Computed values

DFT-PBEsol gives AgCo2Ta (P4/mmm, no. 123) (on the lattice of TaRuCo2) (remark: doubtful) a DOS near EF (about ±0.2 eV) of 0.289 states/eV per atom.

DFT-r2SCAN predicts that AsLi2Na (Fm-3m, no. 225) has a lowest zone-center optical phonon frequency (negative if imaginary) of 152.6 1/cm.

When LiPZn (F-43m) is measured, the volume is 16.08 Å³/atom (diffraction). DFT (LDA) predicts that half-Heusler LiPZn has an atomic volume of 14.7 A^3/atom.

r2SCAN+rVV10 predicts that PdSBr2 (P-1) has a calculated energy gap of 1.27 eV.